DFT results

[PBEsol+DMFT] CoNi2Si4Ti2 in P3m1, trigonal, (11-20)-oriented surface, t_film = 3.8 Å: Sommerfeld coefficient = 26.559 mJ/(mol K²)
[PBEsol+DMFT] CoHf2N2 in Fmmm, orthorhombic: Sommerfeld coefficient = 8.350 mJ/(mol K²)
[PBEsol+DMFT] CoPt6Rh2Sc3 in C2/m, monoclinic: Sommerfeld coefficient = 80.03 mJ/(mol K²)
[PBEsol+DMFT] AlNTi2 in P6_3/mmc, hexagonal: Sommerfeld coefficient = 5.600 mJ/(mol K²) [measured: Sommerfeld coefficient = 5.92 mJ/(mol K²) (MAX phase, low-temperature heat capacity)]
[PBEsol+DMFT] NbW in Fd-3m, cubic: Sommerfeld coefficient = 2.986 mJ/(mol K²)
[PBEsol+DMFT] NbO2 in P-6m2, hexagonal: Sommerfeld coefficient = 15.423 mJ/(mol K²)
[PBEsol+DMFT] WNi3 in Pm-3n: Sommerfeld coefficient = 1.624 mJ/(mol K²)
[PBEsol+DMFT] Nb10PbSn in C2/m, monoclinic, uniaxial strain ε = -1.5% along [100]: Sommerfeld coefficient = 28.33 mJ/(mol K²)
[PBEsol+DMFT] Al4Ni in I4/m, tetragonal, +1.2% equibiaxial strain in (001): Sommerfeld coefficient = 5.620 mJ/(mol K²)
[PBEsol+DMFT] Co2NiSn2 in P-6m2, hexagonal (remark: not the ground state): Sommerfeld coefficient = 40.895 mJ/(mol K²)
[PBEsol+DMFT] BaRh2Sn in R-3m, rhombohedral: Sommerfeld coefficient = 8.140 mJ/(mol K²)
[PBEsol+DMFT] Se4Te2TiW2 in P3m1, trigonal: Sommerfeld coefficient = 10.044 mJ/(mol K²)
[PBEsol+DMFT] RhZn in Pm-3m, cubic, keeping the RhAl lattice: Sommerfeld coefficient = 2.522 mJ/(mol K²)
[PBEsol+DMFT] Se4SnV in P2/m, monoclinic: Sommerfeld coefficient = 22.170 mJ/(mol K²)
[PBEsol+DMFT] FeIr6Mn in P4/mmm, tetragonal: Sommerfeld coefficient = 31.624 mJ/(mol K²)
[PBEsol+DMFT] Co2W in Immm, orthorhombic: Sommerfeld coefficient = 15.540 mJ/(mol K²)
[PBEsol+DMFT] CoSn in Cmcm: Sommerfeld coefficient = 5.722 mJ/(mol K²)
[PBEsol+DMFT] Ge4NiOsY2 in Pm, monoclinic: Sommerfeld coefficient = 11.712 mJ/(mol K²)
[PBEsol+DMFT] CsCl-type CoSi, uniaxial strain ε = +0.5% along [111]: Sommerfeld coefficient = 6.530 mJ/(mol K²) [measured: CoSi (P213): Sommerfeld coefficient = 1 mJ/(mol K²) (at a low temperature, from the heat capacity, on a single crystal)]
[PBEsol+DMFT] CoCu8 in I4/mmm: Sommerfeld coefficient = 48.924 mJ/(mol K²)
[PBEsol+DMFT] Co3Zn in R-3m, rhombohedral: Sommerfeld coefficient = 44.08 mJ/(mol K²)
[PBEsol+DMFT] AlFeMn2V2 in Cmcm, orthorhombic: Sommerfeld coefficient = 56.430 mJ/(mol K²)
[PBEsol+DMFT] CoFe2Mn3 in P2/m, monoclinic, -1% equibiaxial strain in (010): Sommerfeld coefficient = 38.340 mJ/(mol K²)
[PBEsol+DMFT] Cu8Ru in I4/mmm, tetragonal: Sommerfeld coefficient = 17.352 mJ/(mol K²)